Values from experiment

Q: What conventional cell volume has been measured for AuSb2 (aurostibite, Pa-3, 12 atoms per cell)?
A: 293.5 Å³.

Task: give the experimental result for FeNi2S4 (violarite, Fd-3m, 56 atoms per cell).
Answer: conventional cell volume 860.1 Å³

Q: What conventional cell volume has been measured for SnH9C4Cl3 (P21/m, 34 atoms per cell, 203 K, diffraction)?
A: 457.7 Å³.

Q: What conventional cell volume has been measured for Cs2LiSmBr6 (elpasolite (cubic K2NaAlF6 type), Fm-3m, Z = 4, powder X-ray diffraction)?
A: 1380 Å³.